Calculated properties

Crystal  Symmetry  Case  Theory  Remark  Result  measured
Sc2AlNbO7 (scandium aluminum niobium oxide)  Cm  neutral V_O center (site 2 of 5), 33-atom cell  DFT-HSE06  -  maximum atomic displacement in the host lattice 0.164 angstrom  -
AuLiCuPSe4  I-4  -  DFT-r2SCAN  without LO-TO splitting  highest Γ-point phonon frequency 383 cm-1  -
manganese selenophosphate (MnPSe3)  C2/m  -  r²SCAN+rVV10  -  electron effective mass at 4° from the a axis 0.67 m₀; me* along b 0.73 m₀; effective electron mass at 4° to the ab-plane normal 6.8 m₀  -
AuSe2Br6  P-1  -  r²SCAN+rVV10  -  shortest Se–Br distance 2.33 angstrom; shortest Au–Br distance 2.54 angstrom  -
C16H16Cl2O2Sn  Cc  -  r²SCAN+rVV10  -  energy above the hull (EAH) 239 meV per atom; cohesive energy of the solid 4.80 eV per atom; density ρ 1.75 g/cc; formation energy E_f calculated with spin–orbit coupling (SOC) -0.141 eV per atom  -
Ti2AgAl3  Cmmm  -  HSE12  -  lowest zone-center optical phonon frequency (negative if imaginary) 116.1 cm-1  -
(Ta2O5)0.258(HfO2)0.415(GeO2)0.327 glass  -  -  r²SCAN+rVV10  a learned potential made the glass  mean Born effective charge (BEC) on germanium atoms 3.71 e; mean Born effective charge (BEC) on hafnium atoms 4.98 e; mean Born effective charge (BEC) on oxygen atoms -2.24 e; mean Born effective charge (BEC) on tantalum atoms 5.65 e  -
HfSi2  P6222  -  PET-MAD-S 1.6 (machine-learned potential)  -  mean atomic volume 16.1 Å³ per atom  HfSi2 (Cmcm): volume = 16.23 Å³/atom (diffraction)
Zn2InOF5  Cmmm  -  r²SCAN+rVV10, averaged at 300 K  -  average effective mass of holes 3.14 m₀  -
Zr-Rh-In compound Zr2Rh3In2  R-3m  -  DFT-r2SCAN  -  In 5p electron count per atom (filled states) 2.2; mean energy of the filled indium 5p states measured from the Fermi level -3.26 eV  -
yttrium cyanamide (Y2(CN2)3)  C2/m  Cu_i center  r²SCAN with HSE06 band edges  -  ZPL for capture of a valence-band hole (initial charge state 0) 2.65 eV; Franck–Condon shift for hole capture at charge 0 0.50 eV; mean phonon energy ħω for hole capture at q = 0 67 meV; PL band maximum ħω_max for radiative capture of a VBM hole in charge state 0 2.15 eV  -
P4mm PbTiO3(100) on P63mc ZnS(10-10) [4H polytype]  -  -  r²SCAN+rVV10  -  work of separation per unit area 0.834 J/m^2; minimum distance across the interface d_min 1.99 angstrom; interfacial dipole energy -1.10 eV  -